First-principles data

- SbNbCl8 (No. 3): optB86b-vdW calculated Eg 1.43 eV
- 2H-ZnSe: LAK mean atomic volume 23.8 Å³ per atom; vs expt.: volume 22.39 Å³/atom (diffraction)
- B19 TiPt(100) surface, 4.6 Å film: GGA-PBE specific surface energy 1.73 J/m²
- W2RuAl5 (No. 123): MACE-MPA-0 (machine-learned potential) mean atomic volume 14.8 Å³ per atom
- gamma-TiAl (P4/mmm): PET-OMat-S (machine-learned potential) minimum optical phonon frequency ω_min at the Γ point (imaginary modes negative) 266.4 cm⁻¹
- BeO (No. 136): PBEsol, Reuss's bound at 300 K PBEsol Reuss bulk modulus KR at 300 K 194 GPa; vs expt.: BeO (P63mc): bulk modulus 240 GPa
- hexagonal Li3P (No. 194): GGA-PBEsol mean atomic volume 14.3 Å³ per atom; vs expt.: volume 14.63 Å³/atom (167 K, diffraction)
- Rb2SiF6 (No. 225): r²SCAN total magnetic moment per atom 0.00 Bohr magnetons per atom
- Li2TeO4 (Cmmm): r²SCAN crystallographic density Dx 4.36 g cm⁻³, E_hull (compound itself excluded from the hull) 66 meV per atom, E_coh per atom 4.01 eV atom⁻¹; vs expt.: Li2TeO4 (tetragonal, distorted inverse spinel, P4122): density 4.48 g/cm³ (measured density)
- K2Na7Lu3Si6O21 (No. 176): a learned potential, quasi-harmonic to first order, on a structure that the potential relaxed and DFT didn't orientationally averaged coefficient of linear thermal expansion α at 300 K from a machine-learned interatomic potential 8.3 ×10⁻⁶ K⁻¹, average linear CTE (300–1000 K, MLIP) 9.7 ×10⁻⁶ K⁻¹, MLIP-predicted mode-averaged Gruneisen parameter at T = 300 K 1.00, constant-volume temperature derivative of pressure at 300 K from a machine-learned force field 2.21 MPa/K, linear thermal expansion coefficient along the a axis at 300 K from a machine-learning potential 8.5 ×10⁻⁶ K⁻¹, MLIP-predicted axial thermal expansion coefficient αb at 300 K 8.5 ×10⁻⁶ K⁻¹
- Pd2Sb (No. 62): r²SCAN mean atomic volume 17.6 Å³ per atom
- AgCu2Sn(100) surface (No. 31), 4.4 Å film: PET-OMAD-S (machine-learned potential) specific surface energy 0.89 J/m²
- LuIr2B2 (No. 139): r²SCAN mean atomic volume 13.1 Å³ per atom
- CaZn2Sb2 (No. 164), -1% biaxial strain in the (0001) plane: GGA-PBE DOS near EF (about ±0.2 eV) 0.029 states/eV per atom
- Rh2TiAl(110) surface (No. 225): r²SCAN vacuum work function 4.51 eV
- BP, sheet, two layers, turned 180°, B over a hollow: DFT-LDA interlayer binding energy Eb of the two sheets 0.122 J/m²
- KCdAs (No. 129): r2SCAN+rVV10 mh* along the heaviest direction 43.41 m₀, separation ΔE between the top valence band and the next lower band at the hole band edge 0.00 eV, closest approach in energy of the next band to the lowest conduction band in the vicinity of the CBM 0.26 eV, closest approach in energy of the top valence band to the next lower band around the VBM 0.00 eV, max(⟨me*⟩, ⟨mh*⟩) 0.50 m₀, e–h directional contrast 6.6
- KAgTe (No. 139): GGA-PBE mean atomic volume 47.6 Å³ per atom
- LiHg(BF4)F2 (P1): r²SCAN crystallographic density Dx 4.29 g cm⁻³, E_coh per atom 4.11 eV atom⁻¹
- YScCl3 (C2/m), gap: own, wavelength: 1550, thickness: 500: r2SCAN+rVV10 with independent particles and r2SCAN+rVV10's gap, at long wavelengths static refractive index in the independent-particle approximation 2.89, long-wavelength birefringence in the independent-particle approximation 0.232
- CoNiGeSi (No. 26), -3% uniaxial strain along [100]: DFT-LDA calculated Eg 0.00 eV
- SrMgIn3 (No. 119): r²SCAN hyperbolic bandwidth 0.30 eV, CIE 1976 a,b chroma 1, L* 81, a* (CIE 1976 L*a*b*) 1, b* color value (+ yellow, − blue) 1, minimum plasma energy over polarizations 3.10 eV
- AlNiBN (No. 129): MACE-MPA-0 (machine-learned potential) minimum optical phonon frequency ω_min at the Γ point (imaginary modes negative) -339.9 cm⁻¹
- La3Te4Br (Pnma): r²SCAN calculated direct gap Eg^dir 0.95 eV
- NaNCO (No. 160), +2.4% biaxial strain in the (0001) plane, other dimensions held: HSEsol calculated direct gap Eg,dir 6.015 eV
- WSe2 doped to 10^20.65 cm⁻³ with tantalum and grown at 1100 °C with the anion chemical potential a fraction 0.5 of the way from the anion-poor to the anion-rich limit: our DFT code (r2SCAN) log10 of the hole concentration in cm⁻³ 20.65, acceptor level above the valence band maximum 0.0911 eV, log₁₀ of the solute saturation concentration in cm⁻³ 21.02, supersaturation in energy terms -0.254 eV
- Rb3InV2O8 (No. 164): HSE calculated direct gap Eg^dir 5.07 eV
- Hf3Ru3SiP2 (P-62m): GGA-PBE crystallographic density Dx 11.21 g cm⁻³, E_hull (compound itself excluded from the hull) -32 meV per atom, E_coh per atom 6.73 eV atom⁻¹, DOS(EF) 0.49 per eV per atom
- Li2TiVO4 (No. 91), no spin: r2SCAN+U crystallographic density Dx 4.27 g cm⁻³, DOS(EF) 0.157 per eV per atom
- Ca-doped Ga26In10N36 layer with a thickness of 10 nm: VASP (PBE+U) energy level above the valence-band maximum (VBM) 0.5207 eV, common logarithm of the Shockley–Read–Hall recombination lifetime -3.90 s, log10 of the IQE at an injection current density of 10 A/cm² 1.93 %
- SrMnGe (No. 129): r2SCAN+rVV10 maximum on-site magnetic moment 4.00 Bohr magnetons, magnetization 0.00 T, magnetic energy difference ΔE = E_other − EFM (lowest-energy other order) -288 meV per magnetic atom; vs expt.: ordered moment 3.29 μB (powder, for Mn, neutron diffraction)
- V2P (No. 59): r²SCAN crystallographic density Dx 5.79 g cm⁻³, E_hull (compound itself excluded from the hull) 17 meV per atom, E_coh per atom 5.10 eV atom⁻¹, DOS(EF) 0.49 per eV per atom